Simulation summary

a-Nb2O5–SiO2 (43.9 mol% Nb2O5, 56.1 mol% SiO2) by r²SCAN+rVV10 (remark: a learned potential made the glass; the cells have voids) => average BEC of Nb 5.54 e, average BEC of O -2.12 e, average BEC of Si 3.82 e
Ag25Bi3O18 (space group P-3) by r2SCAN => volume 15.9 Å^3/atom [experimental value: volume = 15.77 Å³/atom (diffraction)]
orthorhombic Hg2ZnS3 (space group Cmc21, orthorhombic) by r2SCAN => ω_max 315 cm-1, frequency of the highest longitudinal optical (LO) mode at the Γ point 315 cm-1, centroid of the phonon DOS 167 cm-1, equivalent Debye temperature for the first phonon frequency moment 320 K, largest phonon DOS gap 43 cm-1, zero-point energy 31.1 meV atom⁻¹
Ag(111)–single-layer BiOI interface by r²SCAN+rVV10 => unrelaxed work of adhesion 0.459 J/m2, interface distance d 2.988 Å, work function Φ of the contact 4.447 eV, VL shift on addition of the two-dimensional layer -0.252 eV